First-principles data

Formula  Symmetry  Method  Calculated minimum direct band gap [eV]  experiment
Rb₃Au₃Sb₂  #166  HSE06  1.70  -
Cs4Ag2Te3  Cmcm  HSE06  2.83  -
MgIn₂Se₄ (magnesium indium selenide)  #111  HSE06  2.06  -
GaSe  C2/m  r2SCAN+rVV10  2.08  GaSe (P-6m2): smallest direct gap = 2.13 eV (10 K, quoted from Cingolani 1988)